Simulation summary

r2SCAN run on tetragonal Li2MoO4 [I-42d, tetragonal] finished: bulk modulus B0 = 51 GPa
r2SCAN run on cubic SrMg3O4 [Pm-3m, cubic] finished: bulk modulus B0 = 133 GPa
PBE run on orthorhombic PrRe2B6 [Immm, orthorhombic] finished: bulk modulus B0 = 256 GPa
LDA run on tetragonal CaAgTeF [P4/nmm, tetragonal] finished: bulk modulus B0 = 68 GPa
PET-OMAD-S (machine-learned potential) run on L10 AgPd finished: bulk modulus B0 = 148 GPa
PBEsol run on body-centered cubic Nb, at p = 1.5 GPa finished: bulk modulus B0 = 186 GPa [lab value: Nb (bcc, Im-3m) at ambient pressure: bulk modulus = 170.3 GPa (polycrystal, 298 K)]
PET-OMAD-S (machine-learned potential) run on otavite (CdCO3) finished: bulk modulus B0 = 100 GPa [lab value: bulk modulus = 97 GPa (calcite structure, powder, 300 K, high-pressure energy-dispersive XRD)]
PBEsol run on cubic YSe [Fm-3m, cubic], in the unit cell of YS finished: bulk modulus B0 = 147 GPa [lab value: unstrained YSe (Fm-3m): bulk modulus = 82 GPa]
PBEsol run on fluorite CaF2, at p = 8 GPa finished: bulk modulus B0 = 122 GPa [lab value: CaF2 (fluorite, Fm-3m) at ambient pressure: bulk modulus = 82 GPa (Brillouin scattering)]
r2SCAN+rVV10 run on monoclinic NaNiAlO4 [P2/m, monoclinic] finished: bulk modulus B0 = 99 GPa
PBEsol run on B2 RhAl [Pm-3m, cubic] finished: bulk modulus B0 = 213 GPa
PET-OMAD-S (machine-learned potential) run on rutile-type IrO2, at p = 6 GPa finished: bulk modulus B0 = 313 GPa
r2SCAN+rVV10 run on orthorhombic HfP2 [Pnma, orthorhombic] finished: bulk modulus B0 = 140 GPa
PBEsol run on alpha-BeSO4 finished: bulk modulus B0 = 32 GPa
PBEsol run on LiNO3 [R-3c] finished: bulk modulus B0 = 44 GPa [lab value: bulk modulus = 40 GPa]
PET-MAD-S 1.6 (machine-learned potential) run on ScAlAs2 [P-4m2] finished: bulk modulus B0 = 63 GPa